Calculated properties

Cs<sub>2</sub>Cd<sub>7</sub>Te<sub>8</sub> (space group P1) was studied in r2SCAN+rVV10, where its formation energy equals -0.67 eV per atom. Within r2SCAN+rVV10, Cs<sub>3</sub>SbBr<sub>6</sub> (space group Fm-3m) is found to have a formation energy of -1.46 eV per atom. Within r2SCAN+rVV10, YScAu<sub>2</sub>Sn<sub>2</sub> (space group P-4m2) is found to have a formation energy of -0.90 eV per atom. KTh<sub>2</sub>V<sub>3</sub>O<sub>12</sub> (space group C2/c) was studied in r²SCAN, where its formation energy equals -3.11 eV per atom. NaAlS<sub>2</sub> (space group I-42d) was studied in r²SCAN, where its formation energy equals -1.42 eV per atom. Within revPBE, purple gold (AuAl<sub>2</sub>) is found to have a formation energy of -0.38 eV per atom. As measured, it has a formation enthalpy of -30.2 kcal/mol, or -0.437 eV/atom (298 K). NeHfCl<sub>3</sub> (space group P6<sub>3</sub>/mmc) was studied in r²SCAN, where its formation energy equals -1.58 eV per atom. LiCaF<sub>3</sub> (space group Pm-3m) was studied in PET-MAD-S 1.6 (machine-learned potential), where its formation energy equals -3.69 eV per atom. Ba5Nb2O10 (space group Pm) was studied in r²SCAN, where its formation energy equals -3.05 eV per atom. Within r2SCAN+rVV10, TaNb2ReS8 (space group Imm2) is found to have a formation energy of -1.10 eV per atom. Within r²SCAN, alpha-Na3PO4 (space group P-421c) is found to have a formation energy of -2.34 eV per atom. When it is measured, the formation enthalpy is -1917.4 kJ/mol (298 K). Within r2SCAN+U, Ca<sub>2</sub>CoNbO<sub>6</sub> (space group R-3) is found to have a formation energy of -2.78 eV per atom. Rb<sub>2</sub>CaMgF<sub>6</sub> (space group Fm-3m) was studied in r²SCAN, where its formation energy equals -3.64 eV per atom. RbGeCl<sub>3</sub> (space group R3m) was studied in r2SCAN+rVV10, where its formation energy equals -1.53 eV per atom. CaC2 (space group Immm) was studied in r²SCAN, where its formation energy equals 0.12 eV per atom. In the lab, CaC2 (C11, I4/mmm) shows a formation enthalpy of -59.8 kJ/mol (298 K). Within HSE06, TlBiF<sub>6</sub> (space group Fm-3m) is found to have a formation energy of -1.98 eV per atom. Within HSE06, SrGeF<sub>6</sub> (space group R-3m) is found to have a formation energy of -3.19 eV per atom. Within r²SCAN, cubic Nb<sub>3</sub>Sn (spin-restricted) is found to have a formation energy of -0.23 eV per atom. As measured, NbSn0.3333 (alloy, Pm-3n) has a formation enthalpy of -21.59 kJ/mol, or -0.1678 eV/atom (298 K, Knudsen effusion mass spectrometry at high temperature). Within r²SCAN, Ca<sub>2</sub>MgPd<sub>2</sub> (space group Immm) is found to have a formation energy of -0.66 eV per atom. Within r²SCAN, Mn<sub>3</sub>SiO<sub>8</sub> (space group Cmmm) is found to have a formation energy of -2.21 eV per atom. Within r2SCAN+rVV10, KAuCl3 (space group C2/m) is found to have a formation energy of -1.23 eV per atom. NaRhS<sub>2</sub> (space group R-3m) was studied in r2SCAN+rVV10, where its formation energy equals -0.95 eV per atom. LiNi6Si4 (space group P-6m2) was studied in r²SCAN, where its formation energy equals -0.49 eV per atom. BaAgBi (space group P63/mmc) was studied in r2SCAN+rVV10, where its formation energy equals -0.79 eV per atom.